First-principles data

Calculations on CuNiRhTa (I-4m2) with DFT (r2SCAN) yield a CIELAB lightness L* of 79, a CIE 1976 a* coordinate of -2, a CIELAB b* of 1 and a CIELAB chroma C* of 2. Calculations on Mo vacancy in W7MoSe16 (P-6m2) with hybrid DFT (HSE06) yield a (0/1−) defect level above the top of the valence band of 0.52 eV, a (0/1−) defect level below the bottom of the conduction band of 0.96 eV and a (1−/2−) defect level above the top of the valence band of 1.13 eV. With r2SCAN+rVV10 with HSE06 band edges, we obtain for Tb on In's site in In2GeSe (I-42d) (remark: further charges may be stable; 4f levels left out) a (2+/0) defect level above the top of the valence band of 0.02 eV and a (2+/0) defect level below the bottom of the conduction band of 0.47 eV. With HSE06 + spin-orbit coupling, we obtain for electron carriers in PbSnTe$_2$ (R-3m) a peak thermoelectric power factor per relaxation time at room temperature of 11 ×10¹⁰ W/(m K² s), a peak thermoelectric power factor per relaxation time at 600 K of 47 ×10¹⁰ W/(m K² s) and a peak thermoelectric power factor per relaxation time at 900 K of 98 ×10¹⁰ W/(m K² s). With DFT (r2SCAN), we obtain for the (021) surface plane of FO$_2$Sb (Cc) (remark: may be polar) a surface formation energy of 1.07 J/m². Calculations on Sr2Zn3InSn4 (P-4m2) with DFT (r2SCAN) yield a magnitude of e²qQ/h at the In site of 130 MHz and a frequency of the uppermost In NQR line of 21.7 MHz. Calculations on IrNb9S20 (P-1) with r2SCAN+rVV10 yield a rigidity modulus of 29.4 GPa, a Young modulus of 71.6 GPa, a Poisson's ratio of 0.22, a mass density of 4.70 g cm⁻³, a bulk modulus of 34.4 GPa and a universal anisotropy factor A$_U$ of 3.7. With r2SCAN+U, we obtain for a neutral missing O atom (Va$_{\mathrm{O}}$) in BaO$_{14}$P$_4$V$_2$ (P-1) (2i site at (0.26, 0.6, 0.66), O-rich conditions) a change in net magnetic moment of 0.0 Bohr magnetons. Calculations on the (10-12) surface plane of AlGd$_2$Os$_3$ (P6$_3$/mmc) with DFT (r2SCAN) yield a surface formation energy of 1.76 J/m². When Al2O3 (corundum, R-3c) is measured, the highest zone-centre phonon is 751 cm⁻¹ (ceramic, Raman backscattering). With DFT (r2SCAN), we obtain for post-perovskite aluminum(III) oxide (remark: without LO-TO splitting) a maximum zone-center phonon frequency (no LO-TO splitting) of 783 cm-1. With HSE06 + spin-orbit coupling, we obtain for Cu3PSe2S2 (Pmn21) an undoped Seebeck coefficient at 900 K of -53 μV/K. With r2SCAN+rVV10, we obtain for C$_{16}$H$_{17}$ClO$_6$ (C2) a ⟨V$_{Bader}$⟩(C) of 9.0 Å³, a ⟨V$_{Bader}$⟩(H) of 5.8 Å³, a ⟨V$_{Bader}$⟩(O) of 15.3 Å³ and a ⟨V$_{Bader}$⟩(Cl) of 32.2 Å³. Calculations on hafnium tungstate (C2/c) with DFT (r2SCAN) yield a rigidity modulus of 42 GPa and a Young modulus of 105 GPa. With DFT (r2SCAN), we obtain for BaCa$_2$O$_8$P$_2$ (R-3) an E$_{hull}$ of 40 meV/atom, a crystal binding energy relative to isolated atoms of 5.85 eV/atom and a mass density of 4.15 g cm⁻³. With hybrid DFT (HSE06), we obtain for CFeGaLa$_2$ (P4/mmm) (at the lattice parameters of Sc$_2$FeGaC) a calculated energy gap of 0.00 eV. Calculations on hexagonal Mg(10-10) on a tetragonal Ca$_4$P$_2$O(001) substrate with r2SCAN+rVV10 with HSE06 band edges (remark: this method failed a lab check: a barrier's change between two metals on one substrate) yield an n-SBH of 0.417 eV and a p-SBH of 1.62 eV. Calculations on caesium cobaltinitrite (Fm-3) with hybrid DFT (HSE06) yield a calculated energy gap of 4.53 eV. Calculations on a missing Sb atom (V$_{\mathrm{Sb}}$) in InMg$_2$N$_4$Sb (Pmn2$_1$) (chemical potential limit: equilibrium with host decomposition phases) with r2SCAN with HSE06 band edges (remark: further charges may be stable) yield a defect formation energy ΔH$_D$,q (q = +3, E$_F$ = E$_V$) of 0.93 eV, a defect formation energy ΔH$_D$,q (q = +2, E$_F$ = E$_V$) of 1.90 eV, a defect formation energy ΔH$_D$,q (q = +1, E$_F$ = E$_V$) of 3.19 eV and a defect formation energy ΔH$_D$,q (q = -1, E$_F$ = E$_V$) of 7.82 eV. Calculations on CaHF (P4/nmm) with RPA@r2SCAN yield an energy relative to the ordered F-43m structure of -4.871 meV/atom. With DFT (r2SCAN), we obtain for Al$_2$Ir (Pnma) a product of resistivity and electron mean free path along the least favourable axis of 29.5 ×10⁻¹⁶ Ω m². Calculations on Co$_2$Sb$_2$ScTi (Pmn2$_1$) with r2SCAN + spin-orbit coupling yield an E$_{MCA}$ of 0.0010 meV per magnetic atom. Calculations on Cd$_2$Cl$_3$I (C2/m) with r2SCAN+rVV10 yield a layer thickness z$_{max}$ − z$_{min}$ from atomic coordinates of 4.08 angstrom, an interlayer d-spacing of the bulk of 6.32 angstrom and a closest atomic contact between neighboring layers of 3.81 angstrom. With DFT (r2SCAN), we obtain for AsBa$_2$NNi (P4/mmm) a V$_{zz}$(Ba) of 20.9 ×10²¹ V/m², a barium electric field gradient (EFG) asymmetry parameter of 0.15, a magnitude of e²qQ/h at the Ba site of 119 MHz, a frequency of the uppermost Ba NQR line of 59.8 MHz, a V$_{zz}$(Ni) of -2.73 ×10²¹ V/m² and a nickel electric field gradient (EFG) asymmetry parameter of 0.00. With r2SCAN+rVV10, we obtain for C4H2O3 (P212121) a formation energy from the elements of -0.53 eV/atom.